First-principles data

- rock-salt RbI (Fm-3m): PET-OMat (a learned potential that was trained on PBE), at its own relaxed structure and not DFT's energy of formation -1.51 eV/atom; vs measured: formation enthalpy -328 kJ/mol (298 K)
- MgHg2 (I4/mmm): r²SCAN shear modulus 11.8 GPa, Young's modulus 32.8 GPa, Poisson ratio 0.39, density 10.8 g/cm³, hydrostatic bulk modulus 48.0 GPa, universal anisotropy index 5.6
- Ba2AlTaO6 (Fm-3m), conduction electrons: HSE06 + spin-orbit coupling Seebeck coefficient at 300 K (doping 1e+18 per cm³) -570 μV/K, Seebeck coefficient at 300 K (doping 1e+19 per cm³) -374 μV/K, Seebeck coefficient at 300 K (doping 1e+20 per cm³) -191 μV/K, Seebeck coefficient at 300 K (doping 1e+21 per cm³) -76 μV/K
- Hf3Zr3MnBi2 (P-62m): r2SCAN + spin-orbit coupling orbital moments (spins along c, Zr) 0.000 μB, orbital moments (spins along b, Zr) 0.002 μB, orbital moments (spins along b, Mn) -0.046 μB
- BaPdCuGe2 (I-4m2): r²SCAN electrons per atom (filled shells, Ge 4s) 1.6, band centre from the Fermi level (filled shells, Ge 4s) -8.42 eV, electrons per atom (filled shells, Ge 4p) 3.2, band centre from the Fermi level (filled shells, Ge 4p) -2.62 eV
- Hf3CrN4 (R-3m): r²SCAN energy of formation -1.68 eV/atom
- InTiSe2 (R3m): r²SCAN plasma frequency 3.37 eV, rms Fermi velocity 4.21 ×10⁵ m/s, resistivity times mean free path 19.6 ×10⁻¹⁶ Ω m², lowest plasma frequency 1.60 eV, highest plasma frequency 3.97 eV, resistivity times mean free path along best axis 14.3 ×10⁻¹⁶ Ω m²
- Mg2Ge3 (C2/m): LDA volume 18.7 Å³/atom
- V3CrRu4 (Pmmm): r²SCAN energy of formation -0.23 eV/atom
- Ru2CoNi2Al3 (R3m), uniaxial strain ∥ [1-100]: +2%: PBEsol+DMFT largest lasting moment of a d shell in the paramagnet 1.682 μB, largest instantaneous moment of a d shell 1.925 μB
- wurtzite GaN, native N interstitial paired with As substituting for N: r²SCAN (remark: As_N–N_i(+3) has rearranged away from the named sites) transition level above valence band (+3/+1) 0.75 eV
- zinc-blende CdTe (F-43m), uniaxial strain ∥ [110]: -1.6%: r²SCAN (remark: without LO-TO splitting) top optical phonon 138 cm-1; vs measured: unstrained CdTe (F-43m): highest zone-centre phonon 141 cm⁻¹ (Raman scattering)
- crystalline ReW on amorphous HfO2 with 4.5 O/nm² between them: r2SCAN with HSE06 band edges (remark: a learned potential made the glass; doubtful) hole barrier 3.276 eV
- RbLiHfS3 (Cmcm), antisite Hf on the Li sublattice: HSE06 (remark: further charges may be stable) transition level above valence band (+3/+2) 1.90 eV, transition level below conduction band (+3/+2) 0.61 eV, transition level above valence band (+2/+1) 2.05 eV, transition level below conduction band (+2/+1) 0.47 eV
- Ga0.5Al0.5As/AlAs heterostructure on GaAs(001): HSE06 + spin-orbit coupling electron barrier from the first layer into the second -0.280 eV, hole barrier from the first layer into the second 0.296 eV, calculated first layer's gap 1.956 eV, calculated second layer's gap 1.971 eV
- TlHSiF6 (P1): HSE06 calculated band gap 6.75 eV
- TiFe6Al6(0 1 0) surface (Immm), top layer Al, then 6 Fe: r²SCAN work function 4.69 eV
- La3CuSiS7 (P6_3), Zr substituting for La, growth conditions giving the lowest defect formation energy: r2SCAN with HSE06 band edges (remark: further charges may be stable) formation energy with Fermi level in mid gap 0.72 eV
- ScAu6Bi (P4/mmm), lattice parameters set to ScPd6Bi values: BEEF-vdW density of states within about 0.2 eV of the Fermi level 0.564 states/eV per atom
- Y2CoPt3Al4 (P-4m2): r²SCAN plasma frequency 3.31 eV, rms Fermi velocity 3.52 ×10⁵ m/s, resistivity times mean free path 17.4 ×10⁻¹⁶ Ω m², lowest plasma frequency 2.59 eV, highest plasma frequency 3.61 eV, resistivity times mean free path along best axis 14.3 ×10⁻¹⁶ Ω m²
- CaRu(BO3)2 (R-3): r²SCAN calculated band gap 0.53 eV
- PbU2S5 (P2_1/c): r²SCAN nearest neighbours (U–S) 2.68 Å, nearest neighbours (Pb–S) 2.79 Å
- Rh8CdZn7Sb8 (Fm-3m): r2SCAN+rVV10 volume 18.7 Å³/atom
- KScSe2 (P-3m1), (11-20) surface, 13.7 Å film: PBEsol surface ionization energy 4.40 eV